{"compound": "glassy Zn₀.₆₆Si₀.₂₅W₀.₀₉O₁.₄₃", "method": "r2SCAN+rVV10", "remark": "a learned potential made the glass", "mass density [g/cm³]": 4.681, "Young's modulus E [GPa]": 71.436, "mean cation coordination number": 4.263, "avg. bond length [Å]": 1.887, "energy of formation from the elements [eV/atom]": -2.097}
{"compound": "C₁₂H₂₄AgI₃S₆", "space_group": "C2/m, no. 12", "method": "r2SCAN+rVV10", "mean atomic volume [Å³ per atom]": 12.0, "experiment": "volume = 12.63 Å³/atom (290 K, diffraction)"}